r2SCAN+rVV10 with HSE06 band edges run on film of Ti₂AlC(0001) on ZnV₂O₆(101̄) (remark: this method failed a lab check: a barrier's change between two metals on one substrate) finished: electron injection barrier = 0.402 eV, hole injection barrier = 3.18 eV
r2SCAN+rVV10 run on Pt(NH3)2(OH)2Cl2 (P21/m) finished: CBM effective mass = 2.50 m_e
DFT (r2SCAN) run on orthorhombic rhodium germanide (Rh₅Ge₃) (Pbam, No. 55) finished: second-order elastic constant C11 = 233 GPa, second-order elastic constant C12 = 130 GPa, second-order elastic constant C13 = 179 GPa, second-order elastic constant C22 = 202 GPa, second-order elastic constant C23 = 177 GPa, second-order elastic constant C33 = 333 GPa
hybrid DFT (HSE06) run on monoclinic AgSb₂O₆ (C2/m, No. 12) finished: calculated band-gap energy = 1.46 eV
r2SCAN+rVV10 run on triclinic hafnium molybdenum oxide (HfMo₂O₅) (P1̄, No. 2) finished: E_form = -2.61 eV per atom
SG4 run on tetragonal intermetallic Mo₂Co (I4/mcm, No. 140) finished: cell volume per atom = 13.6 Å^3/atom
DFT (r2SCAN) run on MnCoGe (P4/nmm) finished: real part ε_1 of the complex permittivity for 633 nm light = 0.85, ε_2 at 633 nm = 26
DFT (r2SCAN) run on orthorhombic scandium cobalt boride (ScCoB₄) (Pbam, No. 55) finished: mean Sc Bader volume = 9.1 Å^3, mean Co Bader volume = 9.4 Å^3, mean B Bader volume = 8.2 Å^3
DFT (r2SCAN) run on Rb2SiS3 (C2/m), temperature: 60 finished: largest eigenvalue of κ_lat (r2SCAN, phonon BTE, T = 60 K) = 4.26 W m-1 K-1, isotropic average of the lattice thermal conductivity tensor at 60 K without isotopic disorder (phonon Boltzmann equation, r2SCAN meta-GGA) = 3.30 W m-1 K-1, proportion of heat-carrying phonon scattering due to four-phonon interactions in an r2SCAN BTE calculation at 60 K = 5.7 %, phonon mean free path at 50% cumulative lattice thermal conductivity at 60 K (BTE, r2SCAN) = 66.9 nm, phononic thermal conductivity κ_ph parallel to the crystallographic a axis at 60 K from the BTE at the r2SCAN level = 2.98 W m-1 K-1, b-axis κ_l at T = 60 K obtained by solving the BTE with the r²SCAN functional = 4.26 W m-1 K-1
r2SCAN + SOC run on triclinic SrAl₂(P₂O₇)₂ (P1̄, No. 2), electron carriers finished: thermoelectric power (TEP) at 300 K with doping of 1e+18 per cubic centimetre = -435 μV K⁻¹, thermoelectric power (TEP) at 300 K with doping of 1e+19 per cubic centimetre = -242 μV K⁻¹, thermoelectric power (TEP) at 300 K with doping of 1e+20 per cubic centimetre = -86 μV K⁻¹, thermoelectric power (TEP) at 300 K with doping of 1e+21 per cubic centimetre = -21 μV K⁻¹
DFT (r2SCAN) run on cubic gold aluminum chromium sulfide (AuAlCr₄S₈) (F4̄3m, No. 216) finished: magnitude of the Cr spin magnetic moment with spin-orbit coupling = 2.74 Bohr magnetons
HSE06 + SOC run on TlAgV2O6 (C2/c), electrons (remark: The electrons are so heavy that they may hop rather than move in bands, which the calculation assumes) finished: largest ratio of power factor to scattering time at 300 K = 8.1 ×10¹⁰ W/(m K² s), largest ratio of power factor to scattering time at 600 K = 9.6 ×10¹⁰ W/(m K² s), largest ratio of power factor to scattering time at 900 K = 11 ×10¹⁰ W/(m K² s)
hybrid DFT (HSE06) run on monoclinic potassium indium sulfide (KInS₂) (C2/c, No. 15) finished: cell volume per atom = 28.7 Å^3/atom; vs measured: volume = 27.91 Å³/atom (diffraction)
DFT (r2SCAN) run on tetragonal intermetallic Ni₄Rh₃ (I4/mmm, No. 139) finished: E_form = 0.04 eV per atom
DFT (r2SCAN) run on tetragonal intermetallic ScMg₄Rh₅ (P4/mmm, No. 123) finished: R at λ = 450 nm = 49 %, R at λ = 550 nm = 54 %, R at λ = 633 nm = 56 %, R at λ = 650 nm = 56 %
MACE-MPA-0 (machine-learned potential) run on rhombohedral ordered Mg₀.₂₅Cd₀.₅Zn₀.₂₅O (R3m, No. 160), applied [0001]–[112̄0] shear of +1.8% finished: E(ε) − E(0) = 0.241 meV/atom, σ_shear = 0.295 GPa